DFT results

Formula & Symmetry & System & Method & Remark & Result & measured \\
\hline
interface between largely disordered Ti$_{3}$Ni and amorphous ZrO$_{2}$, with 4.5 interfacial O atoms per nm² & - & - & DFT (r2SCAN) & a learned potential made the glass & work function Φ of the detached electrode 3.647 eV & - \\
V4InC2As & P-6m2 & - & r²SCAN+D3(BJ)-ATM & - & calculated electronic band gap 0.00 eV & - \\
alpha-AgI$_{3}$O$_{8}$ & - & Cl$_{\mathrm{O}}$ defect, multiplicity 4, Wyckoff letter c, fractional position 0.08, 0.25, 0.41 & r²SCAN with HSE06 band edges & - & zero-phonon line (ZPL) for electron capture at q = 0 1.91 eV; Franck-Condon shift d$_{FC}$ for capture of an electron by a center of charge 0 0.84 eV; mean phonon energy of the q → q − 1 electron-capture transition with q = 0 46 meV; classical CC-diagram barrier to nonradiative electron trapping by a defect of charge 0 0.34 eV; vertical emission energy for radiative electron capture by the 0 state 1.07 eV; emission FWHM at 300 K for electron capture in charge state 0 0.55 eV & - \\
CuPt$_{3}$Sr$_{2}$Ge$_{4}$ & P-4m2 & - & DFT (r2SCAN) & - & n(Ge 4p) per atom summed over filled states 3.1; occupied Ge 4p band centre relative to E$_{F}$ -3.43 eV & - \\
In$_{5}$NiMg & P4/mmm & - & hybrid DFT (HSE06) & - & average DOS within approximately ±0.4 eV of the Fermi level 0.351 states/eV per atom & - \\
ZrNa$_{2}$Se$_{2}$S & C2/m & - & DFT (r2SCAN) & - & electron effective mass for density of states calculations 0.77 m_e; electron effective density of states (Nc) at 300 K 1.7e+19 per cm³; spacing of the two lowest CBs 0.25 eV; hole mass 0.85 m_e; m$_{h}$* (DOS) 1.7 m_e; VB effective density of states at 300 K 5.4e+19 per cm³ & - \\
YNi2Ge & P63/mmc & - & DFT (r2SCAN) & - & plasma energy ħω_p 5.21 eV; square root of the mean-square Fermi velocity 5.43 ×10⁵ m/s; ρ·λ 10.8 ×10⁻¹⁶ Ω m²; minimum plasma frequency 4.28 eV; ω$_{p}$,max 5.62 eV; ρλ product along the best axis 9.27 ×10⁻¹⁶ Ω m² & - \\
monoclinic HfO$_{2}$ & P2$_{1}$/c & Lu$_{\mathrm{Hf}}$–Mg$_{\mathrm{Hf}}$ & DFT (r2SCAN) & - & lowest obtained energy ΔE$_{min}$ at 4.54 Å defect spacing and charge -3, measured from the closest-pair configuration -0.07 eV & - \\
K2AsHF6 & P1 & neutral K vacancy (6-fold site), 30-atom cell & N12 & - & total spin magnetic moment of the cell 1 μ_B; maximum spin magnetic moment on a single atom 0.281 μ_B & - \\
FeSi-type GaPd & - & - & DFT (r2SCAN) & - & absorptive part of the interband relative permittivity at 0.5 eV 36; absorptive part of the interband relative permittivity at 0.75 eV 48; absorptive part of the interband relative permittivity at 1 eV 24; absorptive part of the interband relative permittivity at 1.25 eV 20; absorptive part of the interband relative permittivity at 1.5 eV 19; absorptive part of the interband relative permittivity at 2 eV 27 & - \\
MoSe$_{2}$ & P-6m2 & - & GLLB-SC & - & calculated electronic band gap 1.91 eV & MoSe2 (P-6m2): optical gap 1.64 eV (film, 1 layer, 12 K, micro-photoluminescence) \\
Sn$_{2}$YBa & P4/mmm & - & DFT (r2SCAN) & - & real part of the relative permittivity at 633 nm 6.4; ε″(633 nm) 17 & - \\
WTa$_{2}$Te$_{2}$Se$_{4}$ & P3m1 & - & r²SCAN+rVV10 & - & saturation magnetization 0.082 T; spin polarisation P(E$_{F}$) -38 % & - \\
AgLa$_{2}$O$_{4}$ & I4/mmm & - & hybrid DFT (HSE06) & - & total magnetic moment per atom 0.02 Bohr magnetons per atom & - \\
Sn$_{6}$Mn$_{6}$Hf & P6/mmm & - & DFT (r2SCAN) & - & Mn spin moment magnitude (with SOC) 3.55 μ_B & - \\
Pt$_{2}$Tl$_{2}$O$_{7}$ & Fd-3m & p-type transport & HSE06 with spin–orbit coupling & - & thermopower S with 1e+18 carriers/cm³ at 600 K 627 μV/K; thermopower S with 1e+19 carriers/cm³ at 600 K 429 μV/K; thermopower S with 1e+20 carriers/cm³ at 600 K 238 μV/K; thermopower S with 1e+21 carriers/cm³ at 600 K 94 μV/K & - \\